Computed values

When AgCO2 (P21/c) is measured, the volume is 12.44 Å³/atom (300 K, diffraction). With r²SCAN+D4, we obtain for AgCO2 (space group No. 14) an atomic volume of 12 Å³/atom.
With DFT-HSE06, we obtain for CsAuO2 (space group No. 63) an atomic volume of 25 Å³/atom.